DFT results

AlTl2RbF6 [No. 225] was studied in r2SCAN meta-GGA, where its D_calc equals 6.08 g/cm3 and its energy of cohesion equals 4.31 eV per atom. GaSc2N3 [No. 139] (in the Sc2AlN3 lattice) was studied in TPSS, where its calculated bandgap energy equals 0.4 eV. Cd4S3Se [No. 215] was studied in DFT (PBEsol), where its min. optical phonon freq. at Γ (imag. as negative) equals 48.85 1/cm, its Tr(κL)/3 at 300 K equals 9.211 W/(m K) and its directionally averaged lattice thermal conductivity at 300 K without isotope scattering equals 9.468 W/(m K). Within r²SCAN+rVV10, Co2KTe2 [No. 65] is found to have a magnetic moment per atom of 0.0 μB per atom. Within DFT (PBE), KCu3S2 [C2/m] is found to have a ΔEf of -0.5 eV per atom. Within DFT (PBEsol), calcite (CaCO3) (remark: without LO-TO splitting) is found to have a top zone-centre optical mode of 1431 1/cm. Measurements on CaCO3 (calcite, R-3c) find a highest zone-centre phonon of 1440 cm⁻¹ (powder, film, micro-Raman). Within r²SCAN+U, Cs2MnCl4 [I4/mmm] is found to have a D_calc of 3.40 g/cm3 and a ΔE vs. competing phases of -9 meV/atom. Within PET-OMAD-S (machine-learned potential), AlScN2 [No. 123] is found to have a mean atomic volume of 10 A^3/atom. Sn2LiAs2 [No. 166] was studied in r2SCAN meta-GGA, where its D_calc equals 5.47 g/cm3, its ΔE vs. competing phases equals -22 meV/atom, its energy of cohesion equals 3.06 eV per atom and its D(EF) equals 0.24 per eV per atom. Ti2NaTe2Se [No. 166] was studied in r2SCAN meta-GGA, where its D_calc equals 5.33 g/cm3, its energy of cohesion equals 3.95 eV per atom and its D(EF) equals 0.336 per eV per atom. Within SCAN, ZrAl2SrO6 [No. 123] is found to have a directionally averaged hole effective mass (harmonic mean) of 0.810 mₑ, a VRH shear modulus G of 152.7 GPa, a Young's modulus E in the Hill approximation of 372.0 GPa, a single-crystal elastic constant C11 of 401.1 GPa and a single-crystal elastic constant C12 of 146.3 GPa. In2CdPt2Pd [No. 65] was studied in r²SCAN+rVV10, from the Fermi surface, where its ⟨ωp⟩ equals 5.74 eV.